Li<sub>8</sub>Cu (space group C2/m)
functional: PET-OMat-S (machine-learned potential)
mean atomic volume: 18 Å^3/atom

aluminum orthoarsenate (AlAsO<sub>4</sub>) (space group Cmcm), on the lattice of AlPO4
functional: r2SCAN meta-GGA
avg. NN distance r<sub>NN</sub>: 1.690 Å
average distance from the As site to its 4 nearest neighbors: 1.672 Å

CaSc<sub>2</sub>Pd<sub>3</sub> (space group P4/mmm)
functional: r2SCAN meta-GGA
resistivity–mean free path product along the worst axis: 11.3 ×10⁻¹⁶ Ω m²

thorium oxide telluride (ThOTe) (space group P4/nmm)
functional: r2SCAN meta-GGA
E<sub>f</sub>: -2.9 eV per atom

MgCd<sub>2</sub>S<sub>3</sub> (space group Imm2), H<sub>i</sub> center, in the growth that favours it most
functional: r2SCAN with HSE06 band edges
formation energy with the Fermi level at midgap: 1.39 eV

SiO<sub>2</sub>(101) (P4<sub>1</sub>2<sub>1</sub>2) deposited on graphene
functional: r2SCAN+rVV10
remark: this method missed its lab check
out-of-plane ε<sub>∞</sub> of the film: 2.26

CdSc2S4 (space group Fd-3m), electrons
functional: HSE06 + SOC
thermopower at 900 K for a doping level of 1e+18 cm⁻³: -491 uV/K
thermopower at 900 K for a doping level of 1e+19 cm⁻³: -296 uV/K
thermopower at 900 K for a doping level of 1e+20 cm⁻³: -127 uV/K

rock-salt CaSe (space group Fm-3m), (110) surface, ending in CaSe over CaSe, from the bulk band edges
functional: HSE06 hybrid DFT
surface electron affinity: 2.3 eV
experiment: CaSe (Fm-3m): surface electron affinity = 2.32 eV (temperature dependence of conductivity and thermionic emission)

C<sub>14</sub>H<sub>15</sub>NO<sub>3</sub> (space group P2<sub>1</sub>)
functional: r2SCAN+rVV10
mean atoms-in-molecules (AIM) basin volume for C: 9.5 Å³
mean atoms-in-molecules (AIM) basin volume for H: 6.5 Å³
mean atoms-in-molecules (AIM) basin volume for O: 16.4 Å³
mean atoms-in-molecules (AIM) basin volume for N: 10.4 Å³

Pt(001)/brookite-structured TiO<sub>2</sub>(110) interface
functional: r2SCAN+rVV10 with HSE06 band edges
electron barrier height: 0.89 eV
experiment: Pt on TiO2: Schottky barrier for electrons = 1.5 eV (single crystal, (110) face, in UHV, ideality factor 1, I-V)

ordered Mg<sub>0.5</sub>Cd<sub>0.5</sub>Te (space group Pmc2<sub>1</sub>), Te<sub>Cd</sub> center, in the growth that favours it most
functional: r2SCAN+rVV10 with HSE06 band edges
formation energy with the Fermi level at midgap: 1.58 eV

LiCo(SeO4)2 (space group C2/m)
functional: r2SCAN+U
largest magnetic moment from the spin density integrated over an atomic sphere: 3.03 μ_B